Simulation summary

Crystal & Space group & Case & Theory & Result & lab value \\
\hline
MoO(PO4) & Cc & - & HSE06 & calculated least direct gap 2.31 eV & - \\
Ge4SiO4TeSe5 & C2, #5 & - & HSE06 & calculated least direct gap 2.82 eV & - \\
Sr(H2PO4)2 & P1 & - & HSE06 & calculated least direct gap 7.68 eV; calculated band gap with spin-orbit coupling 7.61 eV & - \\
C15H10O2 & P-1 & - & r2SCAN+rVV10 & calculated least direct gap 2.18 eV & - \\
bismuth niobate & C2/c, #15 & - & HSE06 & calculated least direct gap 3.38 eV; calculated band gap with spin-orbit coupling 3.30 eV; calculated least direct gap with spin-orbit coupling 3.32 eV & BiNbO4 (P-1): band gap = 3.36 eV (powder, diffuse reflectance); BiNbO4 (phase not stated): band gap = 2.6 eV \\
sodium gallate & Pnma, #62 & - & HSE06 & calculated least direct gap 4.27 eV & - \\
pyrope garnet Mg3Al2Si3O12 & - & based on the r2SCAN crystal structure & mTASK & calculated least direct gap 8.19 eV & band gap = 8.7 eV (pyrope, 300 K, normal-incidence specular reflectance) \\
Rb3UPu2Se6 & C2/m, #12 & - & HSE06 & calculated least direct gap 1.06 eV & - \\
C16H14O2 & P21212 & - & HSE06 & calculated least direct gap 4.24 eV; calculated band gap with spin-orbit coupling 4.24 eV & - \\
C28H28CoN2O6 & P-1, #2 & - & r2SCAN+rVV10 & calculated least direct gap 1.26 eV & - \\
NaGaSn2F8 & P-1, #2 & - & r2SCAN & calculated least direct gap 3.63 eV; calculated band gap with spin-orbit coupling 3.56 eV & - \\
K3Tl3CdF8 & R-3m, #166 & - & r2SCAN & calculated least direct gap 4.12 eV; calculated band gap with spin-orbit coupling 3.92 eV & - \\
Sr4SnS5 & I4, #79 & - & HSE06 & calculated least direct gap 2.86 eV; calculated band gap with spin-orbit coupling 2.57 eV; calculated least direct gap with spin-orbit coupling 2.82 eV & - \\
K2Na2HgAs2 & R-3m & - & HSE06 & calculated least direct gap 1.35 eV; calculated band gap with spin-orbit coupling 1.26 eV; calculated least direct gap with spin-orbit coupling 1.26 eV & - \\
TlS2IO8 & C2/m, #12 & - & r2SCAN & calculated least direct gap 3.15 eV; calculated band gap with spin-orbit coupling 3.01 eV & - \\
RhSnRuO6 & P42nm, #102 & - & HSE06 & calculated least direct gap 1.30 eV & - \\